1. PdF4 [Cmce]: r2SCAN+D3(BJ) volume 11.9 Å³/atom [experiment: PdF4 (Fdd2): volume = 12.57 Å³/atom (diffraction)]